Co
First ionization energy: 760 kJ/mol

Be
First ionization energy: 900 kJ/mol

Ce
First ionization energy: 534 kJ/mol

Br
First ionization energy: 1140 kJ/mol